Formula  Space group  System  Method  Result  expt.
LiGaSe2  P-4m2  -  r2SCAN meta-GGA  lowest optical phonon at the zone centre (negative if imaginary) 80.75 cm⁻¹  -
Nb2GaC  R-3m  -  r2SCAN meta-GGA  resistivity times mean free path along worst axis 12.5 ×10⁻¹⁶ Ω m²  -
UNi8  I4/mmm  (211) facet, no spin  r2SCAN meta-GGA  work function 4.14 eV  -
Cu4SiP8  I41/a  (100) facet, P termination above Cu, from the bulk band edges  HSE06 hybrid DFT  surface ionization energy 5.33 eV  -
Na2(BH4)Br  I41/a  -  r2SCAN+rVV10  shear modulus 15 GPa; Young's modulus 37 GPa  -
ZnBiS2Cl  C2/m  -  WC  hole mass (harmonic mean over directions) 0.504 m_e  -
HfTiCu  P4/nmm  -  r2SCAN meta-GGA  elastic constant (C11) 213 GPa; elastic constant (C12) 76.8 GPa; elastic constant (C13) 101 GPa; elastic constant (C33) 181 GPa; elastic constant (C44) 72.5 GPa; elastic constant (C66) 53.1 GPa  -
galena (PbS)  -  -  HSEsol  electronic permittivity 14.64; lowest optical vibration at Γ 59 cm⁻¹; highest vibration at Γ, with the longitudinal shift 227 cm⁻¹  electronic permittivity 17 (infrared refractive index)